AgInSe$_{2}$ in R$\bar{3}$m
functional: r2SCAN+rVV10
volume: 22.2 Å³/atom
expt.: AgInSe2 (I-42d): volume = 27.00 Å³/atom (diffraction)

SbTe$_{3}$ in Im$\bar{3}$m
functional: G0W0 from r2SCAN
lifetime of electrons at 2 eV by G0W0: 5.8 fs
inelastic mean free path of electrons at 2 eV by G0W0: 7.3 nm
inelastic mean free path of electrons at 5 eV by G0W0: 3.5 nm
lifetime of holes at 2 eV by G0W0: 7.5 fs
inelastic mean free path of holes at 2 eV by G0W0: 8.1 nm

Mg$_{7}$In in Fm$\bar{3}$m
functional: LDA
lowest optical phonon at the zone centre (negative if imaginary): 89.53 cm⁻¹

Mg$_{3}$Ag$_{2}$Al$_{4}$ in C2/m
functional: r²SCAN
states at the Fermi level per eV per atom of its element (Ag 4d): 0.037
states at the Fermi level per eV per atom of its element (Al 3p): 0.34

Ba2RhIrGa6 in C2/m
functional: r²SCAN
states at the Fermi level: 0.28 per eV per atom

CaN$_{2}$I$_{2}$ in C2/m
functional: r2SCAN+rVV10
energy above hull: 13 meV/atom
cohesive energy: 4.06 eV/atom
density: 3.16 g/cm³
formation energy with spin-orbit coupling: -1.103 eV/atom

LaBiOSe2 in P4/nmm
functional: r2SCAN with spin–orbit coupling
remark: The undoped crystal's own electrons and holes change the coefficient by 10 μV/K or more up to 10¹⁹ per cm³ at 600 K and up to 10²⁰ at 900 K, and the second set's often at heavier doping and lower temperature too. Those values, of which some even have their sign reversed, hang on the gap, and on giving electrons and holes the same relaxation time. r2SCAN usually makes a gap too narrow. HSE06 gives these bands a gap of 0.44 eV
undoped Seebeck coefficient (300 K): -217 μV/K
undoped Seebeck coefficient (600 K): -144 μV/K
undoped Seebeck coefficient (900 K): -123 μV/K

Ca$_{4}$Ti$_{4}$O$_{11}$ in P1
functional: r²SCAN
magnetisation: 0.10 T
spin polarisation at Fermi level: 75 %

C$_{5}$H$_{4}$ClGeNOS in P2$_{1}$/c
functional: r2SCAN+rVV10
electron mass (at 7° from the normal to the ab plane): 4.3 m_e
electron mass (at 7° from a): 7.4 m_e
electron mass (along b): 9.2 m_e

Bi2AsTe in R-3m
functional: r2SCAN+rVV10
net moment: 0.00 μB/atom

BaZn$_{2}$GaSn in I4mm
functional: r²SCAN
field gradient Vzz (Sn): 4.76 ×10²¹ V/m²
field gradient's asymmetry (Sn): 0.00

SrMg$_{22}$Zn$_{6}$ in Fm$\bar{3}$m
functional: r²SCAN
permittivity at 633 nm (ε1): -24
permittivity at 633 nm (ε2): 17

Zr$_{2}$NiRuSb$_{2}$ in I$\bar{4}$2d
functional: HSE06 with spin–orbit coupling
undoped conductivity over relaxation time (a, 600 K): 0.0018 ×10¹⁸ per Ω m s
undoped conductivity over relaxation time (a, 900 K): 0.060 ×10¹⁸ per Ω m s
undoped conductivity over relaxation time (c, 600 K): 0.0012 ×10¹⁸ per Ω m s
undoped conductivity over relaxation time (c, 900 K): 0.036 ×10¹⁸ per Ω m s

MnTa$_{2}$S$_{6}$ in C2/m
functional: r2SCAN+rVV10
vibrational free energy (50 K): 45 meV/atom
vibrational free energy (100 K): 42 meV/atom
vibrational free energy (200 K): 29 meV/atom
vibrational free energy (298 K): 7 meV/atom
vibrational free energy (600 K): -102 meV/atom
vibrational free energy (1000 K): -305 meV/atom

Y$_{2}$Ni$_{2}$Ga$_{7}$Ge in I4mm
functional: r²SCAN
absorption of a small sphere in water (400 to 700 nm): 12 μm²/μm³
absorption of a small sphere in water (700 to 1350 nm): 4.6 μm²/μm³

Mg2Nb2S7 in C2/m
functional: HSE06
calculated band gap: 1.37 eV